According to r²SCAN+U, Mn₂CrCl₆ (space group C2/m) has a volume of 24.1 Å³ per atom.

According to GGA-PBEsol, Ta₃Ir₂Co₆Al (space group Cm) (external pressure of 12 GPa) has a volume of 12.4 Å³ per atom.

At the PET-OMAD-S (machine-learned potential) level, ordered AlAs₀.₇₅P₀.₂₅ (space group P4̄3m) shows a volume of 22.2 Å³ per atom.

According to GGA-PBEsol, zinc-blende ZnS (space group F4̄3m) (+2% uniaxial strain parallel to [110]) has a volume of 19.3 Å³ per atom. As measured, unstrained ZnS (F-43m) has a volume of 19.09 Å³/atom (diffraction).

According to PET-MAD-S 1.6 (machine-learned potential), D022 vanadium trialuminide has a volume of 14.4 Å³ per atom.

According to GGA-PBEsol, antifluorite lithium selenide has a volume of 17.6 Å³ per atom. As measured, it has a volume of 18.05 Å³/atom (diffraction).

At the SevenNet-l3i5 (machine-learned potential) level, Ca₃SnN (space group Pm3̄m) shows a volume of 23.6 Å³ per atom.

At the r²SCAN level, La₂B₃N₃ (space group Imm2) shows a volume of 13.1 Å³ per atom.

At the LDA level, rorisite (CaFCl) shows a volume of 16.1 Å³ per atom. In experiments on CaFCl (P4/nmm), the volume is 17.23 Å³/atom (diffraction).

At the r²SCANh level, PbMg₂MoO₆ (space group Cmcm) shows a volume of 14.2 Å³ per atom.

According to GGA-PBE, TiTaN (space group P3m1) has a volume of 13.0 Å³ per atom.

At the r²SCAN+rVV10 level, Cs₂BaSnTe₄ (space group I4̄) shows a volume of 50.0 Å³ per atom.